r²SCAN gives Ag8Au2Zn3 (space group P-1) a calculated electronic band gap Eg with SOC included of 0.00 eV.
RPA@PBEsol gives MnNi2Al (space group P4/mmm) (remark: doubtful: it includes the strain energy of another functional's geometry) a ΔHf of -0.39 eV per atom. Measurements on MnNi2Al (alloy, Pm-3m) find a formation enthalpy of -128 kJ/mol (high-temperature direct reaction calorimetry).
r2SCAN+U gives Na8Mn4O11 (space group P1) a ΔHf of -1.90 eV per atom.
HSE06 gives C10H14AgNO6S (space group P2_1) a calculated smallest valence-to-conduction band separation at the same k-point of 3.17 eV and a calculated electronic band gap Eg with SOC included of 3.16 eV.
DD-r2SCANH gives InGaAl2Sb4 (space group Cm) a calculated energy gap of 1.05 eV.
r2SCAN+rVV10 gives a tetragonal BiOCl (001)/cubic Si (100) stack a work of separation (WoS) of 0.253 J m⁻², a shortest nearest-neighbour distance across the interface of 2.74 angstrom and an interfacial dipole of -0.909 eV.
r²SCAN gives double perovskite LiPr2IrO6 (remark: 4f levels left out) an E_hull of 0.0 meV per atom, a mass density of 7.85 g cm⁻³, a total moment (4f moments not included) of 0.00 μB per formula unit and a formation enthalpy with spin-orbit coupling of -2.513 eV per atom.
r²SCAN gives Ce3Nd5N8 (space group R-3m) a Ce 5d partial density of states at the Fermi level per eV per Ce atom of 0.20, a Ce 4f partial density of states at the Fermi level per eV per Ce atom of 1.86, a Nd 5d partial density of states at the Fermi level per eV per Nd atom of 0.27 and a N 2p partial density of states at the Fermi level per eV per N atom of 0.042.
r²SCAN predicts that LaIr2Zn9 (space group I4_1/amd) has a g(EF) of 0.41 per eV per atom.
r2SCAN shifted to the HSE06 gap gives Sr6CdSn(BO3)6 (space group R-3) a long-wavelength index of refraction of 1.73, an ε_inf of 2.98, a n at 589 nm of 1.74, a double refraction at long wavelengths of 0.005, a double refraction for 589 nm light of 0.006 and an Abbe value of 61.
r²SCAN predicts that NaInCr2O8·2H2O (space group C2/m) has an electron band mass of 4.10 m₀.
r²SCAN predicts that Cu2Se3S (space group Pm) has a reflectivity at 450 nm of 36 %, a reflectivity at 550 nm of 25 %, a reflectivity at 633 nm of 22 % and a reflectivity at 650 nm of 24 %.